Values from experiment

compound & method & unit cell volume [Å³] \\
\hline
MgZn2 (hexagonal Laves (MgZn2 type), P63/mmc, Z = 4, coherent rod precipitates in Mg alloy) & experiment & 199 \\
CuInO2 (delafossite, R-3m, hexagonal axes, 12 atoms per cell) & experiment & 163.2 \\
CoH3(CN)6 (P-31m, 16 atoms per cell, 8 K, neutron powder diffraction) & experiment & 203.6 \\
AuGa2 (cubic, Fm-3m, Z = 4) & experiment & 226.4 \\
Tl(CuSe)2 (I4/mmm, Z = 2, 300 K, powder X-ray diffraction) & experiment & 208.9 \\
ErNi2Ge2 (CeAl2Ga2 type, I4/mmm, 10 atoms per cell) & experiment & 157 \\
U2Pt2In (U3Si2 type, P4/mbm, Z = 2) & experiment & 218.2 \\
NiSi3P4 (I-42m, 16 atoms per cell) & experiment & 275.6 \\
Mg (hcp, P63/mmc, 2 atoms per cell, 298 K) & experiment & 46.48 \\
Te (P3221, 3 atoms per cell, diffraction) & experiment & 101.3 \\
Na3Cd2IrO6 (C2/m, Z = 2, diffraction) & experiment & 296.3 \\
YbAsO4 (scheelite type, I41/a, 24 atoms per cell) & experiment & 272.6 \\
Sr3BiN (Pm-3m, 5 atoms per cell, Guinier powder XRD) & experiment & 141.2 \\
KCrF3 (tetragonal distorted perovskite, I4/mcm, Z = 4) & experiment & 291.8 \\
CuH2Pb2Cl3O2 (I41/acd, Z = 16, 293 K, diffraction) & experiment & 2907 \\
La5Sn3I (P63/mcm, 18 atoms per cell, diffraction) & experiment & 566.2 \\
Ba4BiIr3O12 (C2/m, Z = 6, 298 K, diffraction) & experiment & 1808 \\
C11H21 (P-1, Z = 2, 173 K, diffraction) & experiment & 510 \\
SrO2 (tetragonal CaC2 type, I4/mmm, 6 atoms per cell) & experiment & 84.18 \\
TiC (NaCl type, Fm-3m, 8 atoms per cell, powder, ball-milled 5 h, nominal composition Ti55C45, XRD) & experiment & 81.18 \\
Y2Ni7 (Gd2Co7 type, R-3m, hexagonal axes, 54 atoms per cell) & experiment & 768.3 \\
Mg3Bi2 (P-3m1, Z = 1, synchrotron powder XRD) & experiment & 138.6 \\
Cs2TiBr6 (Fm-3m, 36 atoms per cell, powder XRD) & experiment & 1222 \\
In2S3 (γ, P-3m1, 5 atoms per cell, high-temperature modification) & experiment & 113 \\